chalcopyrite silver indium diselenide
functional: r²SCAN
volume: 28.1 Å³/atom
experiment: volume = 27.27 Å³/atom (diffraction)

β-tin, under 8 GPa pressure
functional: PBE
volume: 25.1 Å³/atom
experiment: Sn (I41/amd) at ambient pressure: volume = 27.05 Å³/atom (diffraction)

lead metatantalate (PbTa2O6) in P-31m
functional: PBEsol
density: 8.522 g/cm³
mean distance to the nearest neighbour: 2.053 Å
lattice constant a: 5.322 Å
lattice constant c: 5.282 Å
mean distance from the Ta site to its 6 nearest neighbours: 1.991 Å

K2NiO2 in Ibam
functional: r²SCAN
theoretical least direct gap: 0.94 eV

alpha-hafnium
functional: r²SCAN
resistivity from phonons at 300 K (in the basal plane): 27.82 μΩ cm
resistivity from phonons at 300 K (along c): 26.42 μΩ cm
electron-phonon coupling constant λ: 0.383
electrons' mean free path at 300 K: 5.530 nm
experiment: resistivity = 32 μΩ cm (hexagonal, single crystal, in the basal plane, 273 K), resistivity = 32.7 μΩ cm (hexagonal, single crystal, along c, 273 K), electron–phonon coupling constant = 0.34 (by McMillan's formula, from Tc and Debye temperature, mu* = 0.13)

ZrRhP in F-43m
functional: HSE06
theoretical band gap: 1.88 eV

TiTaMo2 in Fm-3m
functional: PET-MAD-S 1.6 (machine-learned potential)
lowest optical phonon at the zone centre (negative if imaginary): 177.3 cm⁻¹

Ge2NI in Pmn21, sheet, 2 layers
functional: rev-vdW-DF2
cleavage energy: 0.32 J/m2

TaNbAl6 in Cmmm
functional: PET-OMAD-S (machine-learned potential)
transverse speed of sound in a polycrystal: 3.859 km/s
elastic Debye temperature: 508.1 K

Na5Mg3Mn2Se10 in C2/m
functional: r²SCAN
remark: the magnetic order is undecided
net magnetic moment: 0.27 μB/atom

SnOBr2 in C2/m
functional: r2SCAN+rVV10
net magnetic moment: 0.00 μB/atom

L12 ScAl3 in Pm-3m
functional: PBEsol
density of states within about 0.2 eV of the Fermi level: 0.329 states/eV per atom
mean Fermi velocity: 7.151 10⁵ m/s
Drude plasma energy (mean over directions): 5.750 eV
resistivity times mean free path, ρλ (mean over directions): 13.15 10⁻¹⁶ Ω m²

Sc2SeTe2 in P-6m2, neutral scandium vacancy defect (Vac_Sc) (3-fold site), supercell of 35 atoms
functional: PBE
mean outward shift of the defect site's first shell of neighbours: -0.250 Å
largest shift of a host atom: 0.291 Å

H|Ge4|NC at +1.5% strain with 11×10¹² electrons per cm²
functional: Quantum ESPRESSO (PBE, charged gate)
Stark shift of the gap: -66 meV

ZrTaB2 in P4/mmm
functional: PBEsol
remark: without LO-TO splitting
highest zone-center phonon frequency: 639 cm-1

TiFe4Al8 in I4/mmm
functional: r²SCAN
largest atomic moment: 1.88 μB
magnetisation: 0.38 T
size of the spin polarisation at Fermi level: 26 %

Cu2Cd Laves phase in P63/mmc
functional: r²SCAN
volume: 14.3 Å³/atom

B2 cobalt aluminide, -1.5% isotropic strain within the (001) plane
functional: PBEsol
density: 6.443 g/cm³
mean distance to the nearest neighbour: 2.432 Å
shortest distance from Co to its first shell of neighbours: 2.432 Å
longest distance from Co to its first shell of neighbours: 2.432 Å
strain normal to the (001) plane: 1.495 %
experiment: unstrained CoAl (B2, Pm-3m): density = 6.14 g/cm³ (from lattice parameters)

osbornite (titanium mononitride), -0.5% isotropic strain within the (110) plane
functional: GFN1-xTB (tight binding)
volume: 9.1 Å³/atom
experiment: unstrained TiN (Fm-3m): volume = 9.49 Å³/atom (diffraction)

AsOBr in P21
functional: r2SCAN+D4
volume: 24.1 Å³/atom

vanadium(V) oxyfluoride (VOF3) in P42nm
functional: r2SCAN+D4
formation energy: -2.88 eV/atom

TlAuI2 in Pnnm
functional: HSE06
formation energy: -0.46 eV/atom

Ca2Au2SiAs in P-6m2
functional: r2SCAN+rVV10, from the Fermi surface
mean plasma frequency: 4.08 eV

UNiSbN in P4/nmm
functional: r2SCAN+rVV10
density: 10.64 g/cm³
energy above competing phases: 34 meV/atom
cohesive energy: 5.60 eV/atom
states at Fermi level: 0.85 per eV per atom

Ta3O7F in Cmm2
functional: HSE06
theoretical band gap: 3.89 eV

AuH4CoO4 in P-1, ultrathin sheet, 1 monolayer
functional: r2SCAN+rVV10
remark: doubtful: the cells may differ in a second way, such as a distortion that only some of them made, so their differences needn't come from the stated change
cleavage energy: 0.06 J/m2

Cs3Au3As2 in R-3m
functional: PBE
energy above competing phases: -129 meV/atom

strontium thiocyanate (Sr(SCN)2) in C2/m
functional: r²SCAN
remark: without LO-TO splitting
highest zone-center phonon frequency: 2104 cm-1

InNbC2 in P63mc, -1.2% isotropic strain within the (11-20) plane
functional: PBEsol
remark: doubtful
hole mass (harmonic mean over directions): 0.722 m_e

MgPtSn in P-62m
functional: r²SCAN
formation energy: -0.65 eV/atom

sodium metasilicate (Na2SiO3) in Cmc21
functional: r2SCAN+rVV10
density: 2.68 g/cm³
cohesive energy: 5.19 eV/atom
experiment: density = 2.614 g/cm³

MgRh6Ir in Fm-3m, wavelength: 633, thickness: 10
functional: PBEsol
mean absorption of a small sphere in water from 400 to 700 nm: 9.2 μm² per μm³
mean absorption of a small sphere in water from 700 to 1350 nm: 1.6 μm² per μm³
mean ε2 of the transitions between bands from 800 to 2500 nm: 80.7